Simulation summary

CaFeNiSi2 (space group I-4m2) by r²SCAN-L → cell volume per atom 15 Å³/atom
Bi2ErK3Te6 (space group C2/m) by r²SCAN+rVV10 → cell volume per atom 36 Å³/atom
Hf3Sn (space group P63/mmc) by MACE-MPA-0 (machine-learned potential) → cell volume per atom 22 Å³/atom
HSeV (space group P21/m) by r²SCAN+rVV10 → cell volume per atom 14 Å³/atom
CoPd4Ti5 (space group Pmm2) by DFT (r2SCAN) → cell volume per atom 15 Å³/atom
Ba2Sr2InGa3Al4 (space group I4mm) by DFT (PBEsol) → cell volume per atom 26 Å³/atom
Br6PuTl2 (space group P-31m) by r²SCAN+rVV10 → cell volume per atom 38 Å³/atom
double perovskite La2LiO6Ta, at 3 GPa by MACE-MPA-0 (machine-learned potential) → cell volume per atom 13 Å³/atom
As2In4NSb (space group I-42m), at 0.5 GPa by DFT (LDA) → cell volume per atom 25 Å³/atom
In3Al2P3As2 (space group Imm2), -2% biaxial strain in the (001) plane by WC → cell volume per atom 24 Å³/atom
Nb4NiO32Sr23 (space group P1) by DFT (r2SCAN) → cell volume per atom 17 Å³/atom
BrCdHgS (space group Cmmm) by MS2 → cell volume per atom 27 Å³/atom
Pt7Cu (space group Fm-3m), at 2.5 GPa by DFT (r2SCAN) → cell volume per atom 15 Å³/atom; vs expt.: Pt7Cu (Fm-3m) at ambient pressure: volume 14.77 Å³/atom (diffraction)
Ga3MnRu4 (space group I4/mmm) by DFT (r2SCAN) → cell volume per atom 13 Å³/atom
CuMoTi (space group P4/nmm) by r²SCAN+D3(BJ) → cell volume per atom 14 Å³/atom
Er3STl (space group Pnma) by DFT (r2SCAN) → cell volume per atom 25 Å³/atom
AlFe3 (space group Fm-3m), +1.2% biaxial strain in the (111) plane by PET-OMat-S (machine-learned potential) → cell volume per atom 12 Å³/atom
As3Cd2I (space group C2/c) by r²SCAN+rVV10 → cell volume per atom 27 Å³/atom; vs expt.: volume 26.35 Å³/atom (diffraction)
Ag2AuMg3 (space group P4/mmm) by PET-MAD-S 1.6 (machine-learned potential) → cell volume per atom 18 Å³/atom
Cd2S3Zn (space group Imm2) by hybrid DFT (HSE06) → cell volume per atom 24 Å³/atom
AgCu5 (space group F-43m) by WC → cell volume per atom 13 Å³/atom
Ga2InRhSc4 (space group R-3m) by DFT (r2SCAN) → cell volume per atom 19 Å³/atom
C4Cd3O12Rb (space group R32) by DFT (r2SCAN) → cell volume per atom 13 Å³/atom
PV3 (space group Pm-3n) by DFT (r2SCAN) → cell volume per atom 12 Å³/atom